Computed values

Q: What does HISS give for the (11-20) surface of Mn2ZnC [R-3m] (8.4 Å film) (remark: doubtful: it includes the strain energy of another functional's geometry)?
A: The surface energy is 1.76 J/m².

Q: What does r²SCAN give for CaAl2P2 [P6_3/mmc]?
A: The energy above hull is 25 meV/atom, the cohesive energy is 4.10 eV/atom and the density is 2.43 g/cm³.

Task: estimate the r²SCAN result for MgAu10 [C2/m].
Answer: states at Fermi level with spin-orbit coupling 0.27 per eV per atom

Task: estimate the r²SCAN result for Heusler Cu2MnIn.
Answer: energy of formation -0.06 eV per atom

Task: estimate the r²SCAN result for Ca2PbO4 [Pbam].
Answer: volume 13.8 Å³ per atom
As measured, it has a volume of 13.73 Å³/atom (diffraction).

Task: estimate the r2SCAN+U result for CuPd3O6 [Cmmm].
Answer: net moment 0.00 μB per atom

Task: estimate the r2SCAN+rVV10 with HSE06 band edges result for cubic NaCl(110) on top of cubic CeO2(110).
Answer: valence offset (film less substrate) 0.123 eV and conduction offset (film less substrate) 3.33 eV

Q: What does r2SCAN+U give for RbUCl5 [C2/c]?
A: The band centre from the valence band top (filled shells, Cl 3p) is -2.21 eV.

Task: estimate the HSE result for the Nb 3d5/2 core level of Sr4Nb2O9 [P6_3/m].
Answer: binding energy from the valence band top 202.74 eV

Task: estimate the GGA-PBEsol result for the (010) surface of Cd2HgTe3 [Cc] (6.9 Å film).
Answer: surface electron affinity 3.92 eV

Q: What does r²SCAN give for Nd10OSe14 [I41/acd]?
A: The energy of formation is -2.30 eV per atom.

Task: estimate the r2SCAN+rVV10 result for Cs2Na2NpS4 [C2/m].
Answer: energy above hull 44 meV/atom, cohesive energy 3.89 eV/atom, density 4.40 g/cm³ and formation energy with spin-orbit coupling -1.550 eV/atom

Q: What does r²SCAN give for Sr2RhH5 [I4mm]?
A: The nearest neighbours (Rh–H) is 1.67 Å and the nearest neighbours (Sr–H) is 2.67 Å.

Q: What does r2SCAN+rVV10 give for Sc4PBr6 [Pbam]?
A: The computed band gap is 0.00 eV.

Task: estimate the r²SCAN result for gadolinium hafnate [C2/m].
Answer: elastic constant (C44) 23.0 GPa, elastic constant (C55) 47.3 GPa, elastic constant (C66) 36.1 GPa, elastic constant (C15) -17.5 GPa, elastic constant (C25) 29.8 GPa and elastic constant (C35) 2.5 GPa

Task: estimate the r²SCAN result for In4NSb2As [Pmm2].
Answer: density of states within about 0.4 eV of the Fermi level 0.155 states/eV per atom, highest zone-centre vibration of the computed cell 460.8 cm⁻¹ and energy of mixing from In4NAs3 and In4NSb3 in the Pmm2 structure 35.84 meV/atom